{"formula": "RuSi0.75Ge0.25", "sg": "P213", "case": "random alloy", "xc": "HSE06", "calculated band gap [eV]": 0.68}
{"formula": "α-Ti", "sg": "P63/mmc", "experiment": "volume = 17.66 Å³/atom (diffraction)", "xc": "SCAN", "volume [Å³/atom]": 17.2}
{"formula": "tetragonal intermetallic FeRu₃Ga₂", "sg": "#123", "xc": "r2SCAN", "field gradient Vzz (Fe) [×10²¹ V/m²]": 1.38, "field gradient's asymmetry (Fe)": 0.39, "field gradient Vzz (Ga) [×10²¹ V/m²]": -0.97, "field gradient's asymmetry (Ga)": 0.01, "quadrupole coupling size (Ga) [MHz]": 4.03, "highest NQR line (Ga) [MHz]": 2.02}
{"formula": "Ta₃AlC₂ MAX phase", "case": "selenium dissolved at low concentration", "xc": "r2SCAN", "remark": "it replaces Al; with a chemical potential of -0.37 eV for the replaced atom", "heat of solution from its element [eV]": 1.78}
{"formula": "monoclinic nickel platinum fluoride (Ni₂PtF₈)", "sg": "#12", "xc": "HSE06", "calculated least direct gap [eV]": 4.18, "calculated band gap with spin-orbit coupling [eV]": 4.05}
{"formula": "trigonal intermetallic WMoCr (112̄0) surface", "sg": "#156", "case": "6.5 Å film", "xc": "HSEsol+SOC", "remark": "doubtful", "density of states within about 0.2 eV of the Fermi level [states/eV per atom]": 0.596}
{"formula": "delafossite AgAlO2", "sg": "R-3m", "experiment": "AgAlO2 (P63/mmc): volume = 11.09 Å³/atom (diffraction)", "xc": "r²SCAN+rVV10", "volume [Å³/atom]": 10.9}
{"formula": "NaH(100) [Fm3̄m] on a ZnO(101̄0) [P6₃mc] substrate", "xc": "r²SCAN+rVV10", "work of separation [J/m²]": 1.21, "shortest distance across [Å]": 1.69, "interface dipole [eV]": -2.60}
{"formula": "rhombohedral intermetallic YbCuAl₂ (101̄1) surface", "sg": "#166", "xc": "r2SCAN", "adsorption energy of whole CH4 in r2SCAN [eV]": -0.23}
{"formula": "Rb2TiF6", "sg": "P63mc", "xc": "r2SCAN", "remark": "signs depend on the cell's orientation", "electrons' part of the Pockels coefficient (r13) [pm/V]": -0.05, "electrons' part of the Pockels coefficient (r33) [pm/V]": 0.02, "electrons' part of the Pockels coefficient (r51) [pm/V]": -0.05}
{"formula": "orthorhombic intermetallic SrCo₂Al₃", "sg": "#63", "xc": "r2SCAN", "electrons per atom (filled shells, Co 3d)": 7.9, "band centre from the Fermi level (filled shells, Co 3d) [eV]": -2.22, "electrons per atom (filled shells, Al 3p)": 2.5, "band centre from the Fermi level (filled shells, Al 3p) [eV]": -2.96}
{"formula": "SnS(100) [Pnma]/MgBr₂(0001) [P3̄m1] heterojunction", "xc": "r²SCAN+rVV10 with HSE06 band edges", "valence offset (film less substrate) [eV]": 3.35, "conduction offset (film less substrate) [eV]": -0.879}
{"formula": "orthorhombic Ca1 O4 Se1", "sg": "#63", "xc": "r2SCAN", "distance to the next valence band [eV]": 0.00}
{"formula": "orthorhombic Cu2 Ga1 O7 Sr2 Tb1", "sg": "#46", "xc": "r2SCAN", "remark": "4f levels left out", "calculated non-polar reference's band gap [eV]": 0.43}
{"formula": "tetragonal Cl4 K1 O2 Rb1 Ru1", "sg": "#119", "xc": "r2SCAN", "remark": "doubtful: two programs disagree under PBEsol", "lowest optical phonon at the zone centre (negative if imaginary) [cm⁻¹]": -130.4}
{"formula": "cubic calcium zinc oxide (CaZn₇O₁₂)", "sg": "#204", "xc": "vdW-DF2", "density of states within about 0.4 eV of the Fermi level [states/eV per atom]": 0.815}